Calculated properties

Compound & Symmetry & Case & Functional & Remark & Result & lab value \\
\hline
Nb$_2$MoN$_3$ & Cmcm & - & r2SCAN & - & density of states within about 0.4 eV of the Fermi energy 0.326 states/eV per atom & - \\
vacancy-ordered double perovskite cesium hexachlorotellurate & - & - & r2SCAN & - & theoretical minimum direct energy gap 3.083 eV & - \\
Sr$_2$C$_6$P & P$\bar{3}$m1 & - & r2SCAN+rVV10 & - & spectral width of the transparent region above the lowest plasmon frequency 0.00 eV; spectral width of the hyperbolic region 1.02 eV; CIELAB chroma 6; CIE 1976 lightness (L*) 46; colour coordinate a* 2; CIELAB b* -6 & - \\
Na$_3$Cu$_3$O$_2$S & R$\bar{3}$m & - & r2SCAN & - & heat of formation -0.75 eV/atom & - \\
CaAl$_6$ & Pm$\bar{3}$m & - & LDA & - & density of states within about 0.2 eV of the Fermi energy 0.242 states/eV per atom & - \\
Pt$_4$CuAl$_7$ & P$\bar{4}$3m & - & r2SCAN & - & ρ 8.43 g/cm³; formation energy with respect to competing phases 105 meV per atom; E$_{coh}$ per atom 5.16 eV/atom; density of states at the Fermi energy 0.43 per eV per atom & - \\
BaAgP & P6$_3$/mmc & - & r2SCAN & - & V/N 26.2 A^3/atom & volume = 25.76 Å³/atom (diffraction) \\
VI2 & P-3m1 & - & PBE+D3 & - & total magnetic moment per atom 0.00 μ_B/atom & - \\
RbTiBr$_3$ & P6$_3$/mmc & - & r2SCAN & - & theoretical smallest direct band-gap energy E$_g$,dir 0.92 eV & - \\
hafnium nitride iodide & R$\bar{3}$m & 2D slab, 3 layers thick & PET-OMat-S+D3(BJ) (machine-learned potential) & - & cleaving energy 0.39 J/m^2 & - \\
GeSSe & P3m1 & 2D slab, 1L & PBE+D3(BJ) & - & cleaving energy 0.37 J/m^2 & - \\
yttrium metaborate & C2/c & - & r2SCAN+rVV10 & - & heat of formation -3.00 eV/atom & - \\
RaAl4 & I4/mmm & - & r2SCAN & - & heat of formation -0.19 eV/atom & - \\
rock-salt SrTe & Fm-3m & -2% uniaxial strain along [001] & PBEsol & - & V/N 35.6 A^3/atom & - \\
cesium stannate & Cmcm & (110)-oriented surface & vdW-DF-cx & - & E$_{surf}$ 0.42 J/m^2 & - \\
anatase-type stannic oxide & I4$_1$/amd & - & rSCAN & doubtful: it includes the strain energy of another functional's geometry & heat of formation -1.89 eV/atom & SnO2 (tetragonal, P42/mnm): formation enthalpy = -580.7 kJ/mol (298 K) \\